DFT results

We ran r²SCAN on cubic thallium oxide Tl3O4 (Fd-3m) and found that its V/N is 16 A^3/atom.
When tetragonal Ni3Pt4Cu intermetallic (P4/mmm) (under uniaxial strain of +3% in the [001] direction) is calculated with EAM (force field), the V/N is 13 A^3/atom.
When ZrNb3C3 (R3m) is calculated with r2SCAN+SOC, the V/N is 13 A^3/atom.
We ran r2SCAN+D3(BJ) on monoclinic AlSeI (C2/m) and found that its V/N is 32 A^3/atom.
When hexagonal calcium copper zinc phosphide Ca2CuZn2P3 (P63/mmc) is calculated with r²SCAN, the V/N is 19 A^3/atom. Experimentally, it has a volume of 19.04 Å³/atom (diffraction).
When tetragonal HfZrTaCu intermetallic (I4/mmm) is calculated with BEEF-vdW, the V/N is 19 A^3/atom.
We ran r²SCAN on monoclinic ruthenium palladium silicide RuPd16Si15 (Cm) and found that its V/N is 15 A^3/atom.
When triclinic DyPSe3S (P-1) is calculated with r2SCAN+rVV10, the V/N is 26 A^3/atom.
We ran HSEsol on WO3 (P21/c) and found that its V/N is 14 A^3/atom. When WO3 (P4/nmm) is measured, the volume is 13.83 Å³/atom (diffraction).
We ran r²SCAN on monoclinic barium metaantimonate (BaSb2O6) (C2/m) and found that its V/N is 16 A^3/atom. When BaSb2O6 (P-31m) is measured, the volume is 15.59 Å³/atom (294 K, diffraction).
We ran r2SCAN0 on α-silver gallate and found that its V/N is 12 A^3/atom. When AgGaO2 (Pna21) is measured, the volume is 13.59 Å³/atom (293 K, diffraction).
When Cs6Au5Br (C2/m) is calculated with r²SCAN, the V/N is 48 A^3/atom.
We ran LAK on YSbO3 (R3m) and found that its V/N is 18 A^3/atom.
When Mg3S2Se (Cc) is calculated with HSE06, the V/N is 24 A^3/atom.
We ran HSE06 on H-phase AlTi2N ((0001) in-plane biaxial strain of +0.5%) and found that its V/N is 13 A^3/atom.
When triclinic copper(II) metavanadate (CuV2O6) (P-1) is calculated with MACE-MPA-0 (machine-learned potential), the V/N is 13 A^3/atom.